DFT results

Formula	Symmetry	System	measured	Theory	Remark	Result
MgScPt	No. 11	-	-	PBEsol	-	volume 18.3 Å³ per atom
BaPt<sub>2</sub>As	No. 122	uniaxial ε_[110] = -3%, ε<sub>⊥</sub> = 0	-	PBEsol	-	density of states within about 0.2 eV of the Fermi level 0.312 states/eV per atom; uniaxial stress, positive in tension -2.759 GPa
AuO	P21/c	-	-	r²SCAN	-	volume 14.8 Å³ per atom
(0001) Fe<sub>3</sub>SnGe surface	No. 166	terminated by a half layer of Sn over Fe<sub>3</sub>Ge	-	r²SCAN	-	surface energy 1.14 J/m²
C<sub>8</sub>H<sub>6</sub>N<sub>2</sub>O<sub>2</sub>Te<sub>4</sub>	No. 2	(010) biaxial strain, ε = -1.5%	-	r2SCAN+D3(BJ)	-	density of states within about 0.4 eV of the Fermi level 0.086 states/eV per atom; energy relative to the unstrained cell 0.877 meV/atom; mean in-plane stress, positive in tension -0.637 GPa
CdTeAt	No. 12	-	-	r2SCAN+rVV10	-	mean electron effective mass 0.22 electron masses
HfRhBi	No. 216	-	-	HSE06 with spin–orbit coupling	-	undoped carriers of each sign (600 K) 2e+16 per cm³; undoped carriers of each sign (900 K) 5e+17 per cm³
Sr2InNbO6	P21/c	O vacancy, site 4e at 0.26 0.73 0.46	-	DD-RSH-CAM	-	transition level above valence band (+2/+1) 4.04 eV; transition level below conduction band (+2/+1) 2.50 eV; transition level above valence band (+1/0) 4.08 eV; transition level below conduction band (+1/0) 2.46 eV; transition level above valence band (0/-1) 5.06 eV; transition level below conduction band (0/-1) 1.47 eV
Rb<sub>5</sub>Au<sub>3</sub>O<sub>2</sub>	No. 55	-	-	r2SCAN+rVV10	-	bulk over shear modulus 1.89; longitudinal sound speed 2.65 km/s; transverse sound speed 1.47 km/s; mean sound speed 1.64 km/s; Debye temperature 159 K; minimum lattice thermal conductivity 0.33 W/(m K)
La<sub>2</sub>Ir<sub>4</sub>CuAs<sub>3</sub>	No. 115	-	-	r²SCAN	-	unscreened plasma energy of free electrons 2.93 eV; least unscreened plasma energy over polarisations 1.96 eV; lowest plasmon 15.35 eV; sunlight absorbed by an opaque piece 50 %; daylight through a 10 nm film 24 %; width of hyperbolic range 0.00 eV
ZrGeO4	I41/amd	-	ZrGeO4 (I41/a): volume 10.41 Å³/atom (diffraction)	optPBE-vdW	-	volume 12.1 Å³ per atom
Ge<sub>3</sub>Si<sub>3</sub>N<sub>8</sub>	No. 143	neutral Li at an interstitial site (Li<sub>i</sub>), relative to the pure elements, supercell of 28 atoms	-	PBEsol	-	formation energy 0.80 eV
Sc<sub>2</sub>CoZn	No. 63	-	-	r²SCAN	-	electrons per atom (filled shells, Sc 3d) 2.1; band centre from the Fermi level (filled shells, Sc 3d) -1.59 eV; electrons per atom (filled shells, Co 3d) 7.8; band centre from the Fermi level (filled shells, Co 3d) -1.95 eV; electrons per atom (filled shells, Zn 3d) 9.9; band centre from the Fermi level (filled shells, Zn 3d) -7.23 eV
hexagonal MoN (10-10)/fcc Ag (100) interface	-	-	-	r2SCAN+rVV10	-	work of separation 1.98 J/m²; shortest distance across 2.17 Å
MgO	-	Au<sub>i</sub> diffusion, singly negative	-	RPA+ on r2SCAN's orbitals	this method missed its lab check	migration barrier (in all three dimensions) 0.94 eV
HfZrNi<sub>2</sub>Sn<sub>2</sub>	No. 6	-	-	r2SCAN with spin–orbit coupling	-	valence spin splitting 0.00 meV; conduction spin splitting 0.00 meV; conduction spin splitting coefficient α 0.06 eV Å